Mn2NiPd5 in I4/mmm
functional: r2SCAN + SOC
orbital moments (spins along c, Ni): 0.062 μB
orbital moments (spins along a, Ni): 0.071 μB

Ti-Nb-Mo-Ni compound Ti₂Nb₂MoNi in #99, +3% (110) biaxial strain
functional: HISS
calculated band gap: 0.00 eV

Ga2CrPuO8 in Cmmm
functional: r2SCAN+U
energy above hull: 137 meV/atom
density: 7.22 g/cm³

Li3ReH8 in Cm
functional: DFT (r2SCAN)
mean electron effective mass: 1.00 m_e

R-Nb₂O₅
functional: hybrid DFT (HSE06)
calculated least direct gap: 4.44 eV
calculated band gap with spin-orbit coupling: 3.73 eV
measured: Nb2O5 (amorphous): band gap = 3.4 eV; Nb2O5 (orthorhombic T-phase, Pbam): band gap = 3.42 eV (powder, UV-vis spectroscopy)

Ba-Mg-Zn compound BaMg₂Zn₆ in #71
functional: DFT (r2SCAN)
permittivity at 633 nm (ε1): -10
permittivity at 633 nm (ε2): 19

C₄H₉NaO₇ in #2
functional: DFT (r2SCAN)
r2SCAN gap without the coupling: 3.37 eV

CH₃EuO₇S in #78
functional: r2SCAN+rVV10
site moments (Eu): 5.98 μB

orthorhombic perovskite CaHfS₃
functional: DFT (r2SCAN)
mean longitudinal polar phonon: 37 meV

Al₃BP₃Sb in #156, pressurized to 6 GPa
functional: PET-OMat-S (machine-learned potential)
lowest optical phonon at the zone centre (negative if imaginary): 44.70 cm⁻¹

RbMnMo₂O₈ (rubidium manganese molybdenum oxide) in #12
functional: r2SCAN+U
formation energy: -2.04 eV/atom

PtS (platinum sulfide) in #131, [100] axis strained uniaxially by -1%
functional: DFT (r2SCAN)
lowest optical phonon at the zone centre (negative if imaginary): 108.6 cm⁻¹
mean lattice thermal conductivity at 300 K: 75.33 W/(m K)
lattice thermal conductivity across the c axis at 300 K: 76.85 W/(m K)
lattice thermal conductivity along the c axis at 300 K: 72.29 W/(m K)
mean lattice thermal conductivity at 300 K with a single isotope of each element: 79.19 W/(m K)